Heat capacity at 300 K: calculated and measured

pyrochlore Lu2Sn2O7
- calculated, r²SCAN, quasi-harmonic to first order, at constant pressure, with the electrons' part, if any: 217.8 J/(K mol Lu2Sn2O7)
- calculated, r2SCAN meta-GGA: 217.8 J/(K mol Lu2Sn2O7)
- measured: 212.4 J/(mol K) (heat capacity, powder, 298.15 K, adiabatic calorimetry)

α-Sc
- calculated, r2SCAN meta-GGA: 24.5 J/(K mol Sc)
- calculated, PET-OMAD-S (machine-learned potential): 23.98 J/(K mol Sc)
- calculated, DFT (PBEsol): 25.1 J/(K mol Sc)
- measured: 25.52 J/(mol K) (heat capacity, hexagonal)
- measured: 25 J/(mol K) (heat capacity, 273 K)
- measured: 25.6 J/(mol K) (heat capacity, hcp)
- measured: 25.5 J/(mol K) (heat capacity, 298.15 K, evaluated compilation)

V3B4 (Immm)
- calculated, r2SCAN meta-GGA: 113.4 J/(K mol V3B4)
- measured: 119.01 J/(mol K) (heat capacity, 298 K)

α-KHF2
- calculated, PET-OMAD-S (machine-learned potential): 74.96 J/(K mol KHF2)
- calculated, DFT (PBEsol): 75.68 J/(K mol KHF2)
- measured: 76.82 J/(mol K) (heat capacity, tetragonal, 298 K)
- measured: 76.96 J/(mol K) (heat capacity, 298.15 K, National Bureau of Standards evaluation of calorimetric data)
- measured: 76.94 J/(mol K) (heat capacity)

hcp Y (P63/mmc)
- calculated, PET-OMAD-S (machine-learned potential): 24.54 J/(K mol Y)
- calculated, DFT (PBEsol): 25.74 J/(K mol Y)
- measured: 26.5 J/(mol K) (heat capacity, 293 K)
- measured: 25.8 J/(mol K) (heat capacity, hexagonal)
- measured: 6.5 cal/(mol K) (heat capacity, hcp, 298 K)

hexagonal Li2O2
- calculated, DFT (PBEsol): 76.12 J/(K mol Li2O2)
- calculated, PET-OMAD-S (machine-learned potential): 76.28 J/(K mol Li2O2)
- calculated, r2SCAN meta-GGA: 76.8 J/(K mol Li2O2)
- measured: 70.6 J/(mol K) (heat capacity, 298 K)
- measured: 16.88 cal/(mol K) (heat capacity, 298 K)
- measured: 70.67 J/(mol K) (heat capacity, 298 K)
- measured: 16.9 cal/(mol K) (heat capacity, hexagonal, 298 K)

alpha-Sn (Fd-3m)
- calculated, DFT (PBEsol): 24.26 J/(K mol Sn)
- calculated, PET-OMAD-S (machine-learned potential): 24.21 J/(K mol Sn)
- calculated, r2SCAN meta-GGA: 24.2 J/(K mol Sn)
- measured: 6.16 cal/(mol K) (heat capacity, α (grey tin))
- measured: 6.13 cal/(mol K) (heat capacity, grey tin, 283.7 K)
- measured: 25.9 J/(mol K) (heat capacity, grey, 298 K)
- measured: 25.7 J/(mol K) (heat capacity, α, 298 K)

rock-salt LiBr (Fm-3m)
- calculated, DFT-LDA: 49.84 J/(K mol LiBr)
- calculated, DFT (PBEsol): 50.62 J/(K mol LiBr)
- calculated, PET-OMAD-S (machine-learned potential): 49.96 J/(K mol LiBr)
- measured: 48.91 J/(mol K) (heat capacity, 298 K)
- measured: 48.94 J/(mol K) (heat capacity, 298.15 K)
- measured: 11.69 cal/(mol K) (heat capacity, 298 K)

Mn (I-43m)
- calculated, r2SCAN meta-GGA: 24.5 J/(K mol Mn)
- measured: 26.7 J/(mol K) (heat capacity, 293 K, listed as c_v)
- measured: 26.32 J/(mol K) (heat capacity, alpha, 298 K)
- measured: 26.4 J/(mol K) (heat capacity, complex bcc, 293 K)
- measured: 26.3 J/(mol K) (heat capacity, 298 K)

CaCN2 (R-3m)
- calculated, r2SCAN meta-GGA: 68.2 J/(K mol CaCN2)
- calculated, DFT (PBEsol): 68.92 J/(K mol CaCN2)
- calculated, DFT-LDA: 67.92 J/(K mol CaCN2)
- measured: 83.24 J/(mol K) (heat capacity, 298.15 K)
- measured: 83.2 J/(mol K) (heat capacity, F5_1, 298 K)

γ-InSe
- calculated, r²SCAN+rVV10: 48.2 J/(K mol InSe)
- measured: 49.42 J/(mol K) (heat capacity, 298.15 K, adiabatic calorimetry)

metacinnabar (HgS)
- calculated, DFT (PBEsol): 47 J/(K mol HgS)
- calculated, PBEsol, quasi-harmonic to first order, at constant pressure, with the electrons' part, if any: 47.2 J/(K mol HgS)
- calculated, DFT (PBE): 47.56 J/(K mol HgS)
- measured: 48.8 J/(mol K) (heat capacity, sphalerite, 300 K)
- measured: 49 J/(mol K) (heat capacity, β)
- measured: 11.1 cal/(mol K) (heat capacity, black, 298 K)